Formula & Space group & System & Method & Remark & Result & observed \\
\hline
amorphous La–Al–Hf–O (16.5 at.% La, 14.2 at.% Al, 7.7 at.% Hf and 61.5 at.% O) & - & - & r²SCAN+rVV10 & a learned potential made the glass & volumetric mass density 5.914 g/cm^3; Young's modulus E 92.646 GPa; ⟨CN_cation⟩ 5.749; average bond length 2.219 Å; per-atom formation energy -3.570 eV/atom & - \\
trigonal PuAgF6 & P-31c & - & r²SCAN+U & - & E_above_hull 96 meV/atom; ρ$_{calc}$ 5.30 g/cm^3 & - \\
orthorhombic IrCo$_{5}$Ag$_{2}$ & Amm2, no. 38 & +0.5% uniaxial strain along [001] & PBEsol+DMFT & - & largest long-lived d-shell local moment in the paramagnetic state 1.569 μB; maximum instantaneous local moment of a d shell 1.845 μB & - \\
Ge- or Si-site Se at the SiO$_{2}$-on-Si$_{0.75}$Ge$_{0.25}$(001) interface & - & 1.66×10¹⁴ per cm² & r2SCAN & another sort of site lies lower; energies inside the oxide are probably several eV too high; a lone dopant may differ; an idealized interface; this method failed its lab check & relative energy when substituting for Si in the first Si$_{0.75}$Ge$_{0.25}$ atomic layer (main interface site = 0) 3.57 eV; site preference energy for O substitution in the interface, measured from the main interface site -1.28 eV; energy at the O site in bulk SiO$_{2}$ relative to the main interface site -1.19 eV; energy at the Si site in bulk SiO$_{2}$ relative to the main interface site 7.75 eV & - \\
tetragonal ZnY$_{2}$SnN$_{4}$ & I$\bar{4}$2m, no. 121 & - & PBEsol & - & average electron effective mass 0.22 m0 & - \\
β-MnO2 & P42/mnm & - & r²SCAN+U & - & net spin moment 0.00 μB/atom & - \\
hexagonal InTi$_{3}$N$_{2}$ & P6$_{3}$/mmc, no. 194 & - & r2SCAN & - & B$_{0}$ 178 GPa & - \\
monoclinic La$_{4}$N$_{2}$Se$_{3}$ & C2/c, no. 15 & - & r²SCAN+rVV10 & - & V/N 25.2 A^3/atom & - \\
monolayer PtS2 on Cr(110) & - & - & r²SCAN+rVV10 & - & work of separation without relaxation 2.621 J/m^2; monolayer–substrate separation 1.991 Å; WF of the contact 4.936 eV; VL shift on addition of the two-dimensional layer 0.491 eV & - \\
rhombohedral Ga$_{3}$NO$_{3}$ & R$\bar{3}$m, no. 166 & - & r2SCAN & - & formation energy from the elements -1.63 eV/atom & - \\
triclinic Li$_{2}$NpSnBr$_{8}$ & P$\bar{1}$, no. 2 & - & r²SCAN+U & - & Np-site μ$_{spin}$ magnitude (incl. SOC) 2.84 μB; total spin magnetic moment with spin-orbit coupling 2.88 μB per formula unit & - \\
orthorhombic Y$_{3}$ScSe$_{4}$ & Cmmm, no. 65 & - & r2SCAN & - & formation energy from the elements -1.95 eV/atom & - \\
orthorhombic La$_{3}$Pd$_{2}$Ag$_{3}$ & Cmcm, no. 63 & - & r2SCAN & - & maximum ρλ over the transport axes 42.7 ×10⁻¹⁶ Ω m² & - \\
Tl4TeIF & P21/m & - & r²SCAN+rVV10 & - & d$_{NN}$(Tl–F) 2.46 Å; d$_{NN}$(Tl–Te) 3.18 Å; d$_{NN}$(Tl–I) 3.50 Å & - \\
MgNb4VO12 & P1 & - & r²SCAN+U & - & single-crystal elastic constant C45 -0.2 GPa; single-crystal elastic constant C46 0.2 GPa; single-crystal elastic constant C56 -2.5 GPa & - \\
rhombohedral silver tantalate (AgTaO$_{3}$) & R3c, no. 161 & - & PBE+D3 & - & a-axis length 5.527 Å; c-axis length 13.840 Å & a = 5.528, c = 13.716 Å (trigonal) \\
β-cobalt aluminide & - & +3% biaxial strain in the (111) plane & LDA & - & min. optical phonon freq. at Γ (imag. as negative) 300.3 cm⁻¹ & - \\
tetragonal WPt$_{6}$In & P4/mmm, no. 123 & - & r2SCAN & - & slope of ln(magnetic moment) vs. ln(volume) 2.95; B 245 GPa & - \\
monoclinic cesium fluorosulfate (CsSO$_{3}$F) & P2$_{1}$/c, no. 14 & (100) surface plane, top layer O, then O and CsS & r2SCAN & - & occupied surface-state level above the bulk VBM 0.12 eV; tensile surface stress τ averaged over in-plane directions 0.2 N/m & - \\
hexagonal K$_{6}$Na$_{3}$AlSb$_{4}$ & P6$_{3}$/mmc, no. 194 & - & r²SCAN+rVV10 and r²SCAN & - & Raman shift Δν̃ of the most intense peak 61 cm⁻¹; area percentage of the strongest Raman peak 35; Raman efficiency of the strongest peak 1300 ×10⁻⁹ per cm per sr; total Raman scattering efficiency S 3700 ×10⁻⁹ per cm per sr; isotropic average of the electronic dielectric tensor 6.22 & - \\
cubic ordered Mg$_{0.25}$Zn$_{0.75}$S & P$\bar{4}$3m, no. 215 & at 300 K & r2SCAN & - & phonon frequency below which 50% of the heat is carried for a grain size of 100 nm 65 cm⁻¹; phonon frequency below which 90% of the heat is carried for a grain size of 100 nm 131 cm⁻¹ & - \\
ThCr2Si2-type LaCo$_{2}$P$_{2}$ & I4/mmm, no. 139 & - & r2SCAN & - & maximum phonon wavenumber 386 cm⁻¹; average phonon frequency ⟨ω⟩ 231 cm⁻¹; equivalent Debye temperature for the first phonon frequency moment 442 K; largest gap in the phonon spectrum 83 cm⁻¹; zero-point vibrational energy 42.9 meV/atom; specific heat at constant volume at 298 K 0.347 J g⁻¹ K⁻¹ & - \\
tetragonal LiTi$_{2}$Co$_{2}$Rh$_{4}$InSn$_{2}$ & I4/mmm, no. 139 & double counting: fixed, bands: pbesol, kelvin: 600 & PBEsol+DMFT at 600 K with a fixed double counting, paramagnetic & - & paramagnetic DMFT band gap 0.0 eV; m*/m$_{DFT}$ from DMFT 1.62; Sommerfeld coefficient γ per formula unit from DMFT 40.5 mJ/(mol K²); maximum persistent local magnetic moment along one axis in the paramagnetic state (DMFT) 0.51 μB; largest DMFT instantaneous local moment m$_{inst}$ along the spin quantisation axis 1.55 μB & - \\
BaAu5 & F-43m & - & r²SCAN+rVV10 & - & V/N 21.2 A^3/atom & BaAu5 (P6/mmm): volume = 21.23 Å³/atom (diffraction) \\
rhombohedral Sc$_{3}$GaO$_{6}$ & R$\bar{3}$, no. 148 & at 600 K & r2SCAN & - & median free path ℓ of the phonons that carry heat 26 nm; median v$_{g}$ of heat-carrying phonons 4.2 km/s; κ-weighted median phonon relaxation time 5.7 ps & - \\
monoclinic YGaO$_{3}$ & C2/c, no. 15 & - & r2SCAN & - & electron DOS effective mass 0.43 m0; effective density of states in the conduction band at room temperature 7e+18 cm^-3; energy difference between the first and second conduction bands 1.78 eV; hole effective mass 2.5 m0; hole DOS mass m$_{dh}$ 2.9 m0; 300 K effective density of valence-band states N$_{V}$ 1.3e+20 cm^-3 & - \\
orthorhombic Mg$_{5}$Ag$_{6}$Al & Immm, no. 71 & - & r2SCAN & - & C$_{abs}$/V of a small sphere in water (400–700 nm) 11 μm²/μm³; C$_{abs}$/V of a small sphere in water (700–1350 nm) 4.5 μm²/μm³ & - \\
TiCo6Ge6 & P6/mmm & - & PBEsol & - & C33 430.7 GPa; C44 101.4 GPa; Poisson's ratio from the Hill-averaged bulk and shear moduli 0.258; polycrystalline longitudinal elastic wave velocity v$_{l}$ 6.330 km/s; polycrystalline transverse sound velocity 3.616 km/s; Debye temperature derived from elastic moduli 515.9 K & - \\
SrAl2 & P4/nmm & - & r2SCAN & - & EFG V$_{zz}$ (Sr) 0.37 ×10²¹ V/m²; quadrupole asymmetry parameter for strontium 0.00; magnitude of the Sr quadrupole coupling constant 2.73 MHz; highest-frequency Sr NQR line 0.455 MHz & - \\
orthorhombic LaAgAs$_{2}$ & Pbcm, no. 57 & - & r2SCAN & - & 5d-projected electron count per La site in the occupied bands 2.0; 4f-projected electron count per La site in the occupied bands 0.2; normalized first moment of the occupied La 4f projected density of states about E$_{F}$ -1.56 eV; 4d-projected electron count per Ag site in the occupied bands 9.8; normalized first moment of the occupied Ag 4d projected density of states about E$_{F}$ -4.63 eV; 4s-projected electron count per As site in the occupied bands 1.6 & - \\
triclinic Sb$_{5}$(PO$_{4}$)$_{6}$ & P1, no. 1 & - & r2SCAN & - & net spin moment 0.03 μB/atom & - \\
YMgAu2Al2 & P-3m1 & - & r2SCAN & - & interband imaginary permittivity ε″ at 3 eV 12; interband imaginary permittivity ε″ at 5 eV 7.3 & - \\